Computed values

At the r2SCAN+U level, Cu2O [Cmce] shows a bulk elastic modulus of 93 GPa. When Cu2O (cuprite, Pn-3m) is measured, the bulk modulus is 110 GPa (low-temperature limit).
At the r2SCAN+U level, orthorhombic cesium copper scandium fluoride (CsCuScF6) [#74] shows a Cu quadrupolar coupling constant CQ (absolute value) of 157 MHz, a Cu NQR frequency ν_NQR (highest line) of 78.7 MHz, a principal EFG component Vzz at the Sc site of 2.96 ×10²¹ V/m², a ηQ(Sc) of 0.45, a Sc quadrupolar coupling constant CQ (absolute value) of 15.8 MHz and a Sc NQR frequency ν_NQR (highest line) of 3.31 MHz.
According to r2SCAN+rVV10 shifted to the HSE06 gap, tetragonal hydrogen sulfide [#142] has a long-wavelength index of refraction of 1.63, a high-frequency relative permittivity of 2.66, a refractive index n (λ = 589 nm) of 1.66, a Δn (long-wavelength limit) of 0.077, a birefringence at a wavelength of 589 nm of 0.081 and an Abbe's number of 38. Experiment gives H2S (Pbcm) a refractive index of 1.633 (film, at 670 nm, 80 K, two-angle laser interferometry).
According to evGW@r2SCAN, rhombohedral cesium sodium mercury arsenide (Cs2Na2HgAs2) [#166] has a calculated direct gap Eg,dir of 1.846 eV.
According to r2SCAN+rVV10 and r2SCAN, plumboselite (Pb3O2(SeO3)) has a maximum squared thickness-shear coupling factor of 4.3 %, a maximum clamped-film piezoelectric constant e31,f of 0.61 C/m2 and a largest piezoelectric energy harvesting (PEH) figure of merit of 1.8 GPa.
At the DFT-r2SCAN level, Ca4Ta2O9 [P-3c1] shows a ν of the strongest IR band of 380 cm-1, an integrated IR intensity (strongest peak) of 2698 km/mol, an IR intensity summed over all modes of 12748 km/mol and a highest infrared-active longitudinal optical mode frequency of 764 cm-1.
According to DFT-r2SCAN, rhombohedral Sc8C3O3N [#166] has an optical reflectivity R at 450 nm of 34 %, an optical reflectivity R at 550 nm of 31 %, an optical reflectivity R at 633 nm of 28 % and an optical reflectivity R at 650 nm of 27 %.
According to DFT-r2SCAN, CaMg6In2 [P4/mmm] has a 11 component of the elastic stiffness tensor in Voigt notation of 43.4 GPa, a 12 component of the elastic stiffness tensor in Voigt notation of 40.1 GPa, a 13 component of the elastic stiffness tensor in Voigt notation of 31.5 GPa, a 33 component of the elastic stiffness tensor in Voigt notation of 65.9 GPa, a 44 component of the elastic stiffness tensor in Voigt notation of 27.7 GPa and a 66 component of the elastic stiffness tensor in Voigt notation of 27.9 GPa.
At the DFT-r2SCAN level, a neutral O vacancy defect in tetragonal zinc ruthenium oxide (ZnRu4O10) [#136] shows a vacancy-induced Δμ_tot of 0.47 μB.
At the r2SCAN+rVV10 level, fcc Pt (111) on β-W (110), lattice match 4 shows an ideal work of separation of 6.09 J m⁻², a shortest film–substrate distance of 2.54 Å and a contact potential difference V_CPD of 1.73 eV.
According to DFT-r2SCAN, Y6PdSe5 [C2/m] has a bulk elastic modulus of 72 GPa.
At the DFT-r2SCAN level, hexagonal gadolinium manganese aluminum sulfide (Gd3MnAlS7) [#173] shows an E above hull of 2 meV atom⁻¹, a cohesive energy of 5.23 eV/atom and a theoretical density of 5.09 g cm⁻³.
At the r2SCAN+rVV10 level, tetragonal ZrAl3 (001) on orthorhombic CoB (210) shows an ideal work of separation of 4.18 J m⁻², a shortest film–substrate distance of 2.19 Å and a contact potential difference V_CPD of -1.14 eV.
According to DFT-r2SCAN, the (010) surface of MgZn3O4 [Cm] (ending in MgZn3O4 over MgZn3O4) has a directionally averaged tensile surface stress of -0.6 N/m.
According to DFT-r2SCAN, hexagonal barium lanthanum platinum boride (BaLaPt8B2) [#191] has a N_5d(EF) of Ba in states/(eV·Ba atom) of 0.12, a N_5d(EF) of La in states/(eV·La atom) of 0.20, a N_4f(EF) of La in states/(eV·La atom) of 0.027, a N_5d(EF) of Pt in states/(eV·Pt atom) of 0.23 and a N_2p(EF) of B in states/(eV·B atom) of 0.16.
According to DFT-r2SCAN, orthorhombic Ac-Ni-Zn compound AcNiZn2 [#63] has an optical reflectivity R at 450 nm of 59 %, an optical reflectivity R at 550 nm of 55 %, an optical reflectivity R at 633 nm of 58 % and an optical reflectivity R at 650 nm of 58 %.
At the HSE06 with spin–orbit coupling level, holes in PbCl2-type ThS2 [Pnma] shows a Seebeck coefficient S at room temperature and doping concentration 1e+18 cm⁻³ of 439 μV K⁻¹, a Seebeck coefficient S at room temperature and doping concentration 1e+19 cm⁻³ of 254 μV K⁻¹, a Seebeck coefficient S at room temperature and doping concentration 1e+20 cm⁻³ of 130 μV K⁻¹ and a Seebeck coefficient S at room temperature and doping concentration 1e+21 cm⁻³ of 62 μV K⁻¹.
At the HSE06, with r2SCAN's spin-orbit correction level, zinc-blende beryllium telluride shows a calculated absorber band gap in the cell of 2.38 eV. Experimentally, BeTe (F-43m) has a band gap of 2.8 eV (zinc blende, 300 K, indirect, optical reflection).
At the DFT-r2SCAN level, monoclinic KVP2S7 [#5] shows an electron effective mass along the a axis of 4.2 m_e and an electron mass parallel to the b-axis of 16 m_e.
At the DFT-r2SCAN level, orthorhombic barium sulfate [#63] (remark: without LO-TO splitting) shows a maximum zone-center phonon frequency (no LO-TO splitting) of 1122 cm-1. Experimentally, BaSO4 (Pnma) has a highest zone-centre phonon of 1166 cm⁻¹ (295 K, Raman spectroscopy).
According to r2SCAN+rVV10, orthorhombic lanthanum boride (LaB) [#63] has a cohesive energy of 5.63 eV/atom and a theoretical density of 5.61 g cm⁻³.
According to DD-RSH-CAM+SOC, orthorhombic Bi4TeSO12 [#21] has a calculated bandgap of 3.74 eV.
At the DFT-r2SCAN level, triclinic AgPH2Se4 [#1] shows an electron m* at 20° relative to the c axis of 0.90 m_e, an electron effective mass along a direction 12° from [1−10] of 1.1 m_e and an electron effective mass along a direction 22° from [110] of 3.2 m_e.
According to DFT-HSE06, tetragonal AlInAs2 (100) [zincblende (110)] on tetragonal CuInSe2 (110) (remark: not checked against measurements) has a valence band discontinuity ΔEv (positive if higher in the film) of 0.16 eV and a conduction band discontinuity ΔEc (positive if higher in the film) of 0.84 eV.
According to r2SCAN with HSE06 band edges, interstitial O in orthorhombic Bi2O2(SeO4) [#68] (μi fixed by the host's decomposition phases) (remark: further charges may be stable) has a defect formation energy at the valence band maximum (q = 0) of 1.68 eV, a defect formation energy at the valence band maximum (q = -1) of 4.06 eV and a defect formation energy at the valence band maximum (q = -2) of 5.57 eV.
According to DFT (LDA), Hf2Sn2SeS [P4mm] has an E_f of -0.84 eV/atom.
At the DFT-r2SCAN level, the (111) surface of Co21Ge2B6 [Fm-3m] (ending in 7 Co over Co) shows an electron work function of 4.84 eV.
At the r2SCAN+rVV10 level, monoclinic sodium actinium protactinium selenide (Na2AcPaSe4) [#10] shows a number of electrons in occupied 6d states per Ac atom of 1.9, a number of electrons in occupied 5f states per Ac atom of 0.4, a band center ε_5f − EF of occupied Ac states of -3.55 eV, a number of electrons in occupied 6d states per Pa atom of 2.3, a number of electrons in occupied 5f states per Pa atom of 1.9 and a band center ε_5f − EF of occupied Pa states of -0.80 eV.
At the HSE12+SOC level, orthorhombic Mo-W-Co-Ni compound MoWCo4Ni2 [#65] ((010) biaxial strain, ε = -2.4%) shows a calculated bandgap of 0.00 eV.
At the r2SCAN+U level, monoclinic calcium nickel platinum oxide (Ca2NiPtO6) [#14] shows a mean vibrational frequency of 320 cm-1, a Debye temperature from the mean phonon frequency of 614 K, a widest gap in the phonon density of states of 20 cm-1, a zero-point energy of 59.5 meV atom⁻¹ and a specific heat cv at 298 K of 0.466 J/(g K).
At the r2SCAN+rVV10 level, triclinic C30H28B2N2O4 [#2] shows a calculated bandgap of 2.57 eV.
According to mBEEF, Ti6GaSb [Pm-3] has a N(E) within ~0.2 eV of EF of 1.445 states/eV per atom.